{"compound": "rock-salt BaO", "space_group": "Fm-3m", "system": "at 3 GPa", "measured": "BaO (Fm-3m) at ambient pressure: heat capacity 11.34 cal/(mol K) (298 K), standard entropy 70.42 J/(mol K) (298 K); BaO (NaCl type, Fm-3m): linear thermal expansion coefficient 12.8 10⁻⁶/K (mean coefficient on heating, labelled alpha-1000); BaO (rock salt, Fm-3m) at ambient pressure: Grüneisen parameter 1.598 (296 K)", "method": "PET-OMAD-S (machine-learned potential)", "αV/3 (300 K) [ppm/K]": 13.04, "mean Gruneisen parameter ⟨γ⟩ (300 K)": 1.696, "Cp (300 K) [J/(mol K)]": 47.78, "entropy at 298.15 K [J/(mol K)]": 71.70}
{"compound": "Al3C4HfSc", "space_group": "P63mc, hexagonal", "method": "PBEsol, quasi-harmonic to first order, at constant pressure, with the electrons' part, if any", "isobaric heat capacity Cp at 300 K (PBEsol) [J/(mol K)]": 162.9}
{"compound": "alpha-tin (Sn)", "measured": "linear thermal expansion coefficient 5.4 10⁻⁶/K (α, diamond), heat capacity 26 J/(mol K) (grey, 298 K), standard entropy 10.55 cal/(mol K) (α (grey tin)); Sn (I41/amd): Grüneisen parameter 2.03", "method": "PET-OMAD-S (machine-learned potential)", "αV/3 (300 K) [ppm/K]": 4.915, "mean Gruneisen parameter ⟨γ⟩ (300 K)": 0.535, "Cp (300 K) [J/(mol K)]": 24.22, "entropy at 298.15 K [J/(mol K)]": 45.04}
{"compound": "B2SnZr2", "space_group": "R-3m, rhombohedral", "method": "PBEsol, quasi-harmonic to first order, at constant pressure, with the electrons' part, if any", "isobaric heat capacity Cp at 300 K (PBEsol) [J/(mol K)]": 100.0}
{"compound": "B1 lead(II) selenide (PbSe)", "system": "pressurized to 4 GPa", "measured": "PbSe (Fm-3m) at ambient pressure: linear thermal expansion coefficient 20 10⁻⁶/K (293 K), Grüneisen parameter 2 (powder, 298 K, thermodynamic), standard entropy 102.5 J/(mol K) (298 K); PbSe (NaCl type, Fm-3m) at ambient pressure: heat capacity 50.3 J/(mol K) (300 K)", "method": "DFT (PBE)", "αV/3 (300 K) [ppm/K]": 13.48, "mean Gruneisen parameter ⟨γ⟩ (300 K)": 1.771, "Cp (300 K) [J/(mol K)]": 50.06, "entropy at 298.15 K [J/(mol K)]": 97.26}
{"compound": "CsCl-type CaPd", "space_group": "Pm-3m, cubic", "method": "PBEsol, harmonic", "edge ratio ν_high/ν_low of the lowest-frequency vibrational band gap calculated with PBEsol (1 if no gap opens)": 1.23, "ZPE (PBEsol) [meV atom⁻¹]": 22.9, "vibrational entropy at 298 K (PBEsol) [J/(mol K)]": 84.0}
{"compound": "Al2AsGaN2", "space_group": "I-4m2, tetragonal", "method": "DFT (PBEsol)", "lowest optical phonon frequency at Γ (imaginary shown as negative) [cm⁻¹]": 117.0, "αV/3 (300 K) [ppm/K]": 3.188, "mean Gruneisen parameter ⟨γ⟩ (300 K)": 0.550, "Cp (300 K) [J/(mol K)]": 117.54, "entropy at 298.15 K [J/(mol K)]": 122.34}
{"compound": "defect chalcopyrite cadmium gallium selenide (CdGa2Se4)", "measured": "linear thermal expansion coefficient 14 10⁻⁶/K (along a, 300 to 873 K)", "method": "PET-OMAD-S (machine-learned potential)", "lowest optical phonon frequency at Γ (imaginary shown as negative) [cm⁻¹]": 63.92, "αV/3 (300 K) [ppm/K]": 9.373, "mean Gruneisen parameter ⟨γ⟩ (300 K)": 0.632, "Cp (300 K) [J/(mol K)]": 166.95, "entropy at 298.15 K [J/(mol K)]": 269.01}
{"compound": "Y2C2HCl", "space_group": "Cm, monoclinic", "method": "r2SCAN+rVV10, harmonic, at constant volume", "harmonic vibrational heat capacity at 298 K calculated with r2SCAN [J/(mol K)]": 108.6}
{"compound": "CuLuS2", "space_group": "P3m1, trigonal", "method": "r2SCAN, harmonic, at constant volume", "harmonic vibrational heat capacity at 298 K calculated with r2SCAN [J/(mol K)]": 92.0}
{"compound": "palladium diphosphide (PdP2)", "space_group": "I-42d, tetragonal", "method": "PBEsol, quasi-harmonic to first order, at constant pressure", "isobaric heat capacity Cp at 300 K (PBEsol) [J/(mol K)]": 64.2}
{"compound": "GaGe2Tm2", "space_group": "P4/mbm, tetragonal", "method": "PBEsol, quasi-harmonic to first order, at constant pressure, with the electrons' part, if any", "isobaric heat capacity Cp at 300 K (PBEsol) [J/(mol K)]": 125.0}
{"compound": "aluminum nitride (AlN)", "space_group": "F-43m, cubic", "measured": "AlN (P63mc): heat capacity 30.26 J/(mol K) (ceramic, 300 K); AlN (hexagonal, P63mc): linear thermal expansion coefficient 4.2 10⁻⁶/K, standard entropy 20 J/(mol K) (298.15 K)", "method": "DFT-LDA", "αV/3 (300 K) [ppm/K]": 2.888, "mean Gruneisen parameter ⟨γ⟩ (300 K)": 0.757, "Cp (300 K) [J/(mol K)]": 30.04, "entropy at 298.15 K [J/(mol K)]": 20.00}
{"compound": "AuY2", "space_group": "Pnma, orthorhombic", "method": "PBEsol, quasi-harmonic to first order, at constant pressure, with the electrons' part, if any", "isobaric heat capacity Cp at 300 K (PBEsol) [J/(mol K)]": 75.9}
{"compound": "Rh3Te4", "space_group": "C2/m, monoclinic", "system": "element: Te", "method": "r2SCAN+rVV10, harmonic", "r2SCAN first phonon gap ω_top/ω_bottom (no gap = 1)": 1, "r2SCAN zero-point vibrational energy [meV atom⁻¹]": 28.7, "r2SCAN phonon entropy Sph(298 K) [J/(mol K)]": 245.7, "Te phonon band center from r2SCAN [cm⁻¹]": 146, "⟨F⟩_Te (r²SCAN) [N/m]": 183, "r2SCAN rms vibrational amplitude of Te per Cartesian direction at 0 K [Å]": 0.0333}
{"compound": "α-Mg3Bi2", "space_group": "P-3m1", "measured": "standard entropy 191.9 J/(mol K) (298 K)", "method": "DFT (PBEsol)", "entropy at 298.15 K [J/(mol K)]": 209.10}